{"formula": "Nb2CSb MAX phase", "sg": "P63/mmc", "xc": "r²SCAN", "resistivity from phonons at 300 K (in the basal plane) [μΩ cm]": 46.55, "resistivity from phonons at 300 K (along c) [μΩ cm]": 28.49, "electron-phonon coupling constant λ": 0.828, "electrons' mean free path at 300 K [nm]": 3.915}
{"formula": "Pd", "sg": "Fm-3m", "case": "+0.8% uniaxial strain along [111]", "experiment": "unstrained Pd (Fm-3m): resistivity = 10.8 μΩ cm (bulk value); unstrained Pd (fcc, Fm-3m): resistivity = 10.5 μΩ cm (273 K, conductivity)", "xc": "PBEsol", "resistivity from phonons at 300 K (in the basal plane) [μΩ cm]": 7.922, "resistivity from phonons at 300 K (along c) [μΩ cm]": 8.263, "electron-phonon coupling constant λ": 0.330, "electrons' mean free path at 300 K [nm]": 7.620}
{"formula": "Ag2LaSi2", "sg": "P4/mmm", "xc": "PBEsol", "resistivity from phonons at 300 K (in the basal plane) [μΩ cm]": 15.96, "resistivity from phonons at 300 K (along c) [μΩ cm]": 9.657, "electron-phonon coupling constant λ": 0.331, "electrons' mean free path at 300 K [nm]": 10.00}
{"formula": "SrNbO3", "sg": "R-3c", "experiment": "SrNbO3 (Pm-3m): resistivity = 28.2 μΩ cm (film, 300 K, four-probe)", "xc": "PBEsol", "resistivity from phonons at 300 K (in the basal plane) [μΩ cm]": 10.46, "resistivity from phonons at 300 K (along c) [μΩ cm]": 10.23, "electron-phonon coupling constant λ": 0.232, "electrons' mean free path at 300 K [nm]": 14.53}